Compound, Symmetry, Method, Result, measured
CsAgThSe3, Cmcm, r²SCAN+rVV10, density of states effective mass for electrons 1.3 m0; effective density of states in the conduction band at room temperature 3.9e+19 per cm³; CB1–CB2 separation 0.01 eV; valence-band hole effective mass 0.97 m0; hole DOS mass m_dh 1.6 m0; effective density of states at the valence band edge at room temperature 5.3e+19 per cm³, -
orthorhombic KNaTiS₃, No. 63, r²SCAN+rVV10, density of states effective mass for electrons 1.4 m0; effective density of states in the conduction band at room temperature 4.3e+19 per cm³; CB1–CB2 separation 0.68 eV; valence-band hole effective mass 1.3 m0; hole DOS mass m_dh 3.8 m0; effective density of states at the valence band edge at room temperature 1.8e+20 per cm³, -
CsAuH4, C2/c, DFT-r2SCAN, density of states effective mass for electrons 2.3 m0; effective density of states in the conduction band at room temperature 8.9e+19 per cm³; CB1–CB2 separation 0.71 eV; valence-band hole effective mass 1.3 m0; hole DOS mass m_dh 1.4 m0; effective density of states at the valence band edge at room temperature 4.1e+19 per cm³, -
monoclinic Sr₂CaUS₆, No. 14, r²SCAN+rVV10, density of states effective mass for electrons 33 m0; effective density of states in the conduction band at room temperature 4.8e+21 per cm³; CB1–CB2 separation 0.00 eV; valence-band hole effective mass 3.0 m0; hole DOS mass m_dh 5.1 m0; effective density of states at the valence band edge at room temperature 2.9e+20 per cm³, -
cubic pyrochlore Ca₂Nb₂O₇, -, DFT-r2SCAN, density of states effective mass for electrons 1.2 m0; effective density of states in the conduction band at room temperature 3.1e+19 per cm³; CB1–CB2 separation 0.00 eV; valence-band hole effective mass 2.8 m0; hole DOS mass m_dh 5.1 m0; effective density of states at the valence band edge at room temperature 2.9e+20 per cm³, -
CsV2O5, P21/c, r²SCAN+U, density of states effective mass for electrons 10 m0; effective density of states in the conduction band at room temperature 8.1e+20 per cm³; spacing of the two lowest conduction bands in the spin channel of the CBM 0.00 eV; valence-band hole effective mass 19 m0; hole DOS mass m_dh 11 m0; effective density of states at the valence band edge at room temperature 9.3e+20 per cm³, -
monoclinic Cs₂BeBr₄, No. 11, r²SCAN+rVV10, density of states effective mass for electrons 0.36 m0; effective density of states in the conduction band at room temperature 5.4e+18 per cm³; CB1–CB2 separation 0.66 eV; valence-band hole effective mass 1.6 m0; hole DOS mass m_dh 3.2 m0; effective density of states at the valence band edge at room temperature 1.4e+20 per cm³, -
monoclinic MgGa₂TeSe₆, No. 15, r²SCAN+rVV10, density of states effective mass for electrons 1.5 m0; effective density of states in the conduction band at room temperature 4.6e+19 per cm³; CB1–CB2 separation 0.24 eV; valence-band hole effective mass 0.87 m0; hole DOS mass m_dh 2.4 m0; effective density of states at the valence band edge at room temperature 9.2e+19 per cm³, -
trigonal Cs₃KNa₂As₂, No. 156, r²SCAN+rVV10, density of states effective mass for electrons 0.19 m0; effective density of states in the conduction band at room temperature 2e+18 per cm³; CB1–CB2 separation 1.65 eV; valence-band hole effective mass 4.1 m0; hole DOS mass m_dh 5.7 m0; effective density of states at the valence band edge at room temperature 3.4e+20 per cm³, -
orthorhombic FeSi₂, -, DFT-r2SCAN, density of states effective mass for electrons 8.9 m0; effective density of states in the conduction band at room temperature 6.7e+20 per cm³; CB1–CB2 separation 0.00 eV; valence-band hole effective mass 0.40 m0; hole DOS mass m_dh 0.36 m0; effective density of states at the valence band edge at room temperature 5.5e+18 per cm³, hole mass 0.9 m_e (multi-band fit to Udono's measured conductivity)
monoclinic C₁₅H₁₂BrN₃O, No. 4, r²SCAN+rVV10, density of states effective mass for electrons 12 m0; effective density of states in the conduction band at room temperature 1.1e+21 per cm³; CB1–CB2 separation 0.00 eV; valence-band hole effective mass 4.5 m0; hole DOS mass m_dh 6.0 m0; effective density of states at the valence band edge at room temperature 3.7e+20 per cm³, -
trigonal CsInGa₂Cl₈, No. 147, r²SCAN+rVV10, density of states effective mass for electrons 0.58 m0; effective density of states in the conduction band at room temperature 1.1e+19 per cm³; CB1–CB2 separation 0.66 eV; valence-band hole effective mass 4.7 m0; hole DOS mass m_dh 9.5 m0; effective density of states at the valence band edge at room temperature 7.4e+20 per cm³, -
trigonal Cs₃Ag₂NpBr₉, No. 164, r²SCAN+rVV10, density of states effective mass for electrons 7.6 m0; effective density of states in the conduction band at room temperature 5.2e+20 per cm³; spacing of the two lowest conduction bands in the spin channel of the CBM 0.00 eV; valence-band hole effective mass 2.5 m0; hole DOS mass m_dh 3.2 m0; effective density of states at the valence band edge at room temperature 1.5e+20 per cm³, -
cubic Fr₂RbGdCl₆, No. 225, r²SCAN+rVV10, density of states effective mass for electrons 23 m0; effective density of states in the conduction band at room temperature 2.8e+21 per cm³; spacing of the two lowest conduction bands in the spin channel of the CBM 0.06 eV; energy distance to the bottom of the conduction band of opposite spin 0.80 eV; valence-band hole effective mass 3.9 m0; hole DOS mass m_dh 12 m0, -
Ra2AlCmO5, P21/m, DFT-r2SCAN, density of states effective mass for electrons 0.38 m0; effective density of states in the conduction band at room temperature 5.8e+18 per cm³; spacing of the two lowest conduction bands in the spin channel of the CBM 1.04 eV; valence-band hole effective mass 9.4 m0; hole DOS mass m_dh 8.8 m0; effective density of states at the valence band edge at room temperature 6.5e+20 per cm³, -
alpha'-Sr₂SiO₄, -, DFT-r2SCAN, density of states effective mass for electrons 0.45 m0; effective density of states in the conduction band at room temperature 7.6e+18 per cm³; CB1–CB2 separation 0.89 eV; valence-band hole effective mass 2.9 m0; hole DOS mass m_dh 3.0 m0; effective density of states at the valence band edge at room temperature 1.3e+20 per cm³, -